Formula	Symmetry	Case	experiment	Method	Remark	Result
(Mn0.25Cr0.75)2B	I4/mcm, No. 140	random mixed crystal	-	r²SCAN	-	ΔEf -0.2 eV atom⁻¹
Sr2B5O9(OH)·H2O	P1, No. 1	-	volume = 9.97 Å³/atom (296 K, diffraction)	r²SCAN	-	average volume per atom 10 Å3/atom
PbTiF6	Fm-3m	-3% uniaxial strain along [001]	-	GGA-PBEsol	-	static dielectric constant κ 15
β-In0.25Ga1.75O3/β-Al1.5In0.5O3 on β-Ga2O3(010)	-	-	-	a dielectric-dependent hybrid + SOC	-	conduction-band edge of β-Al1.5In0.5O3 above that of β-In0.25Ga1.75O3 1.07 eV; theoretical energy gap of β-In0.25Ga1.75O3 4.85 eV; theoretical energy gap of β-Al1.5In0.5O3 6.08 eV
Rb2IClF6	P1, No. 1	-	-	r²SCAN	-	valence-band separation Ev1 − Ev2 0.02 eV
Mg4Pd5Bi	P4/mmm	-	-	r²SCAN	metallic, and in good metals electrons carry most of the heat	B/G ratio 4.88; longitudinal sound velocity vL 3.99 km s⁻¹; shear wave velocity 1.60 km s⁻¹; average elastic wave velocity vm 1.81 km s⁻¹; TD 211 K; minimum lattice thermal conductivity 0.61 W/mK
La4Ti3O12	R-3	-	-	r²SCAN	-	frequency of the highest phonon mode 756 1/cm; mean vibrational frequency 326 1/cm; Debye temperature from the mean lattice vibrational frequency 626 K; maximum phonon gap 0 1/cm; phonon zero-point energy EZP 60.6 meV per atom; isochoric specific heat capacity (298 K) 0.422 kJ/(kg K)
MgZnO2	R3m	-1.5% uniaxial strain along [11-20]	-	GGA-PBEsol	-	minimum optical phonon frequency ω_min at the Γ point (imaginary modes negative) 110.7 1/cm; average lattice thermal conductivity at room temperature 41.18 W/mK; 300 K lattice thermal conductivity (LTC) transverse to the c axis 46.56 W/mK; lattice thermal conductivity κL along c at room temperature 30.41 W/mK; average lattice thermal conductivity of the isotopically pure crystal at room temperature 44.86 W/mK
Pt3Sn4	C2/m	(001) surface, 5.4 Å film	-	mBEEF	-	theoretical band gap Eg 0.0 eV
AlLaS3	P21/c, No. 14	-	-	r²SCAN	-	5d orbital population per La atom (occupied states) 1.7; 4f orbital population per La atom (occupied states) 0.2; occupied La 4f band centre relative to the VBM -1.43 eV; 3p orbital population per Al atom (occupied states) 1.6; 3p orbital population per S atom (occupied states) 4.7; occupied S 3p band centre relative to the VBM -1.96 eV
RhSn2	Cmce	-	RhSn2 (I4/mcm): volume = 19.37 Å³/atom (diffraction)	r²SCAN	-	average volume per atom 21 Å3/atom
Ga6Cu6Hf	Immm, No. 71	-	-	r²SCAN	-	ΔEf -0.2 eV atom⁻¹
Al2Rb4S5	Pna21, No. 33	-	-	r²SCAN+rVV10	-	effective mass of holes in the a direction 5.2 mₑ; c-axis hole effective mass 8.9 mₑ; hole mass along the b-axis 41 mₑ
UNa2Br6	P-3m1, No. 164	-	-	r²SCAN+U	-	B/G ratio 1.98; longitudinal sound velocity vL 2.43 km s⁻¹; shear wave velocity 1.34 km s⁻¹; average elastic wave velocity vm 1.49 km s⁻¹; TD 138 K; minimum lattice thermal conductivity 0.28 W/mK
In4Ba5Te4S7	Imm2, No. 44	-	volume = 31.43 Å³/atom (293 K, diffraction)	r²SCAN	-	average volume per atom 32 Å3/atom
Ru(0001) bonded to fluorite-structured NiSi2(110)	-	-	-	r²SCAN+rVV10	this method failed its lab check	W_sep 4.51 J/m2; min(W_sep, 2γ_metal) 4.51 J/m2; equilibrium contact angle 67 °